Simulation summary

formula & space group & method & atomic volume [Å^3/atom] & expt. \\
\hline
beta-Ga2O3 & C2/m & r2SCAN+rVV10 & 10.4 & volume = 10.44 Å³/atom (273 K, diffraction) \\
CoSnWO6 & P-1 & r2SCAN+U+rVV10 & 11.3 & - \\